{"formula": "Cr1 N2 Zr1", "sg": "No. 12", "case": "magnetic configuration: parallel", "xc": "HSE06", "largest spin moment on one atom [μB]": 2.539}
{"formula": "Ba1 Fe1 I1 O6", "sg": "No. 149", "xc": "TASK", "remark": "not the ground state", "largest spin moment on one atom [μB]": 4.238}
{"formula": "NaVF4", "sg": "P21/c", "case": "(001) surface, 3.7 Å film", "xc": "PBEsol", "largest spin moment on one atom [μB]": 1.533}
{"formula": "Br6 Mg1 V2", "sg": "No. 12", "case": "cell parameters taken from MgV2Cl6", "xc": "r2SCAN+D3(BJ)", "largest spin moment on one atom [μB]": 2.641}
{"formula": "Na2 O6 Te1 Ti1", "sg": "No. 148", "case": "neutral Ti antisite on the Te site (TiTe), 40-atom supercell", "xc": "r2SCAN", "largest spin moment on one atom [μB]": 0.204}
{"formula": "manganese(III) oxide (Mn2O3)", "sg": "No. 148", "case": "-2% (0001) biaxial strain", "xc": "LDA", "largest spin moment on one atom [μB]": 4.905, "measured": "unstrained Mn2O3 (Pbca): ordered moment 3.5 μB (for Mn, 2 K, neutron powder diffraction)"}
{"formula": "O2 Sr1 V1", "sg": "No. 166", "xc": "LAK", "remark": "not the ground state", "largest spin moment on one atom [μB]": 2.570}
{"formula": "Al1 Fe2 Hf1", "sg": "No. 225", "case": "uniaxial [110] strain of +1%", "xc": "HSE06", "largest spin moment on one atom [μB]": 0.740}
{"formula": "Ba2 Mn1 O6 Zr1", "sg": "No. 225", "xc": "MS-B86bl", "remark": "not the ground state", "largest spin moment on one atom [μB]": 2.749}
{"formula": "In6WO12", "sg": "R-3", "case": "N substituting for O (4-fold site), 4.17% N", "xc": "PBE0@PBE", "remark": "doubtful: differences from other cells or methods may come from unequal k-meshes, smearings or other settings", "largest spin moment on one atom [μB]": 0.286}
{"formula": "MnCoO4", "sg": "Imma", "case": "(110) surface, 8.0 Å film", "xc": "PBEsol", "largest spin moment on one atom [μB]": 2.441}
{"formula": "Ca1 F6 In1 V1", "sg": "No. 149", "case": "ε = +2% along [0001], all other strain components zero", "xc": "r2SCAN", "largest spin moment on one atom [μB]": 1.857, "energy relative to the unstrained cell [meV/atom]": -0.060, "uniaxial stress, positive in tension [GPa]": 0.504}
{"formula": "α-silver gallium oxide", "case": "Cr dopant on a Ga site (CrGa), 25% Cr doping", "xc": "HSE06", "remark": "doubtful: two programs disagree under PBEsol", "largest spin moment on one atom [μB]": 2.894}
{"formula": "Gd2 S2 Te1", "sg": "No. 164", "xc": "r2SCAN", "largest spin moment on one atom [μB]": 6.770}
{"formula": "Cs1 K2 O2 Rh1", "sg": "No. 139", "xc": "vdW-DF-cx", "largest spin moment on one atom [μB]": 1.267}
{"formula": "Mn1 S4 Sn1", "sg": "No. 10", "case": "ferromagnetic (001) planes stacked antiferromagnetically", "xc": "BEEF-vdW", "largest spin moment on one atom [μB]": 3.002}
{"formula": "Hf1 Te6 V1 Zr1", "sg": "No. 8", "case": "in the ferromagnetic phase", "xc": "HSE06+D3(BJ)", "largest spin moment on one atom [μB]": 1.979}
{"formula": "VSe", "sg": "P63/mmc", "case": "+2% biaxial strain in the (0001) plane", "xc": "HSE06", "remark": "not the ground state", "largest spin moment on one atom [μB]": 2.754, "energy relative to the unstrained cell [meV/atom]": 7.296, "mean in-plane stress, positive in tension [GPa]": 2.957}
{"formula": "Mn5 O8", "sg": "No. 166", "xc": "HSE06", "largest spin moment on one atom [μB]": 4.431, "measured": "Mn5 O8 (C2/m): ordered moment 3.8 μB (for Mn, 9 K, neutron powder diffraction)"}
{"formula": "alpha-PbO2-type tin dioxide", "sg": "No. 60", "case": "Ru dopant on a Sn site (RuSn), 1 of 8 replaced", "xc": "AM05", "remark": "doubtful: differences from other cells or methods may come from unequal k-meshes, smearings or other settings", "largest spin moment on one atom [μB]": 1.417}
{"formula": "Mo1 Re1 S6 Ti1", "sg": "No. 156", "case": "at 2 GPa", "xc": "HISS", "largest spin moment on one atom [μB]": 0.623}
{"formula": "CsErS2", "sg": "R-3m", "case": "+1.2% biaxial strain in the (0001) plane", "xc": "LDA+U", "largest spin moment on one atom [μB]": 2.912}
{"formula": "Mg3 Ni1 O4", "sg": "No. 65", "xc": "LDA", "largest spin moment on one atom [μB]": 1.498}
{"formula": "Ca2CoAlO6", "sg": "C2/m", "case": "on the lattice of Ca2IrAlO6", "xc": "HSEsol", "remark": "doubtful: the run may have ended in a false, metastable or unconverged electronic or spin state", "largest spin moment on one atom [μB]": 1.043}
{"formula": "cerium nitride (CeN)", "sg": "No. 225", "case": "P dopant on a N site (PN), 25% P doping", "xc": "PBEsol", "largest spin moment on one atom [μB]": 0.271, "density of states within about 0.4 eV of the Fermi level [states/eV per atom]": 2.327, "spin polarisation near the Fermi level [%]": 21.39}
{"formula": "Al1 Fe4 Si2 V1", "sg": "No. 166", "case": "(11-20) surface, 3.9 Å thick film", "xc": "WC", "remark": "doubtful", "largest spin moment on one atom [μB]": 1.786}
{"formula": "RbFeAlF6", "sg": "Imma", "xc": "r2SCAN", "largest spin moment on one atom [μB]": 3.710}
{"formula": "Ba1 C2 F2 O6 Pb2", "sg": "No. 166", "case": "In dopant on a Pb site (InPb), 1 of 8 replaced", "xc": "HSE06+D3(BJ)", "remark": "doubtful: the result may have an error that comes from the set-up or the analysis", "largest spin moment on one atom [μB]": 0.190}
{"formula": "Cl1 Ho1 S1", "sg": "No. 59", "case": "uniaxial [001] strain of +1.5%", "xc": "rev-vdW-DF2", "largest spin moment on one atom [μB]": 3.744}
{"formula": "Ge2 Si1 Sn1", "sg": "No. 25", "case": "neutral Ge vacancy defect (VGe) (site 3 of 6), 32-atom supercell", "xc": "AM05", "largest spin moment on one atom [μB]": 0.000}
{"formula": "Ir1 Ni1 O4", "sg": "No. 13", "case": "(001) surface, 5.0 Å thick film", "xc": "HISS", "largest spin moment on one atom [μB]": 1.653}
{"formula": "Bi1 Mn2 Na3 O6", "sg": "No. 5", "case": "+2.25% biaxial strain in (001), no Poisson relaxation", "xc": "mBJ", "largest spin moment on one atom [μB]": 3.581}